Computed values

TaMo2Si4 (space group Amm2) | MACE-MPA-0 (machine-learned potential) | arithmetic mean of the Voigt and Reuss shear moduli: 154.0 GPa | Young's modulus (Voigt–Reuss–Hill average): 388.6 GPa | frequency of the highest optical mode at Γ in the computed cell: 389.8 1/cm | formation energy referenced to the I4/mmm phases of Mo3Si4 and Ta3Si4: -11.45 meV per atom | ν_H: 0.261 | v_L (polycrystal): 7.670 km s⁻¹
GaCsGeBrCl5 (space group #1) | DFT (PBEsol) | arithmetic mean of the Voigt and Reuss shear moduli: 5.04 GPa | Young's modulus (Voigt–Reuss–Hill average): 13.60 GPa | ν_H: 0.348 | v_L (polycrystal): 2.670 km s⁻¹ | polycrystalline transverse sound velocity: 1.289 km s⁻¹
V2HfAs (space group #63) | PET-MAD-S 1.6 (machine-learned potential) | arithmetic mean of the Voigt and Reuss shear moduli: 62.93 GPa | Young's modulus (Voigt–Reuss–Hill average): 165.7 GPa | frequency of the highest optical mode at Γ in the computed cell: 333.6 1/cm | ν_H: 0.317 | v_L (polycrystal): 5.006 km s⁻¹ | polycrystalline transverse sound velocity: 2.594 km s⁻¹
Co7Fe (space group #187) | SevenNet-l3i5 (machine-learned potential) | arithmetic mean of the Voigt and Reuss shear moduli: 72.10 GPa | Young's modulus (Voigt–Reuss–Hill average): 178.0 GPa | C11: 194.4 GPa | C12: 78.64 GPa | C13: 41.06 GPa | C33: 302.3 GPa
Ge2AlGa3O8 (space group #1) | MACE-MPA-0 (machine-learned potential) | arithmetic mean of the Voigt and Reuss shear moduli: 25.27 GPa | Young's modulus (Voigt–Reuss–Hill average): 64.97 GPa | frequency of the highest optical mode at Γ in the computed cell: 907.1 1/cm | formation energy referenced to the Ama2 phases of GeGa2O4 and GeAl2O4: 1.952 meV per atom | ν_H: 0.285 | v_L (polycrystal): 4.615 km s⁻¹
FeSi (space group Pm-3m) | DFT (r2SCAN) | arithmetic mean of the Voigt and Reuss shear moduli: 130.7 GPa | Young's modulus (Voigt–Reuss–Hill average): 337.2 GPa | C11: 511.3 GPa | C12: 146.8 GPa | C44: 104.3 GPa | ν_H: 0.290 [experimental value: FeSi (P213): shear modulus = 116.5 GPa (ultrasonic interferometry with synchrotron X-rays), Young's modulus = 310 GPa]
Ga5FeHf (space group #123) | PET-OMat-S (machine-learned potential) | arithmetic mean of the Voigt and Reuss shear moduli: 55.58 GPa | Young's modulus (Voigt–Reuss–Hill average): 142.5 GPa | C11: 190.0 GPa | C12: 54.05 GPa | C13: 77.39 GPa | C33: 181.4 GPa
Ni6CoW (space group #69) | EAM (force field) | arithmetic mean of the Voigt and Reuss shear moduli: 63.04 GPa | Young's modulus (Voigt–Reuss–Hill average): 170.4 GPa | ν_H: 0.352 | v_L (polycrystal): 5.048 km s⁻¹ | polycrystalline transverse sound velocity: 2.415 km s⁻¹ | Debye temperature from elastic wave velocities: 359.0 K
CuAg5 (space group #123) | EAM (force field) | arithmetic mean of the Voigt and Reuss shear moduli: 32.85 GPa | Young's modulus (Voigt–Reuss–Hill average): 89.63 GPa | C11: 167.2 GPa | C12: 67.33 GPa | C13: 98.63 GPa | C33: 126.8 GPa
NiRhCa (space group #74) | PET-OMat-S (machine-learned potential) | arithmetic mean of the Voigt and Reuss shear moduli: 49.59 GPa | Young's modulus (Voigt–Reuss–Hill average): 128.6 GPa | ν_H: 0.297 | v_L (polycrystal): 5.060 km s⁻¹ | polycrystalline transverse sound velocity: 2.719 km s⁻¹ | Debye temperature from elastic wave velocities: 354.0 K
BiAg3Rb2CsSb (space group #160) | PET-OMat-S (machine-learned potential) | arithmetic mean of the Voigt and Reuss shear moduli: 6.85 GPa | Young's modulus (Voigt–Reuss–Hill average): 17.83 GPa | C11: 23.29 GPa | C12: 8.06 GPa | C13: 11.47 GPa | C33: 28.60 GPa
NiPt2Co3Pd2 (space group #119) | EAM (force field) | arithmetic mean of the Voigt and Reuss shear moduli: 62.64 GPa | Young's modulus (Voigt–Reuss–Hill average): 171.4 GPa | C11: 279.6 GPa | C12: 186.3 GPa | C13: 195.8 GPa | C33: 240.0 GPa
Al2CuSe3I (space group #8) | SevenNet-0 (machine-learned potential) | arithmetic mean of the Voigt and Reuss shear moduli: 18.69 GPa | Young's modulus (Voigt–Reuss–Hill average): 47.87 GPa | ν_H: 0.281 | v_L (polycrystal): 3.733 km s⁻¹ | polycrystalline transverse sound velocity: 2.061 km s⁻¹ | Debye temperature from elastic wave velocities: 230.9 K
Cu2Pd3W (space group #123) | EAM (force field) (remark: doubtful: it relaxed to a cell whose proportions differ from the given one's by over 8%) | arithmetic mean of the Voigt and Reuss shear moduli: 39.24 GPa | Young's modulus (Voigt–Reuss–Hill average): 108.6 GPa | C11: 228.3 GPa | C12: 94.95 GPa | C13: 142.4 GPa | C33: 185.7 GPa
ZnCu2Cl4 (space group #111) | PET-OMat-S+D3(BJ) (machine-learned potential) | arithmetic mean of the Voigt and Reuss shear moduli: 10.77 GPa | Young's modulus (Voigt–Reuss–Hill average): 29.10 GPa | C11: 40.56 GPa | C12: 26.34 GPa | C13: 29.59 GPa | C33: 40.46 GPa
NiCl3 (space group #148) | rev-vdW-DF2 | arithmetic mean of the Voigt and Reuss shear moduli: 8.41 GPa | Young's modulus (Voigt–Reuss–Hill average): 22.54 GPa | C11: 60.21 GPa | C12: 27.35 GPa | C13: 8.40 GPa | C33: 27.42 GPa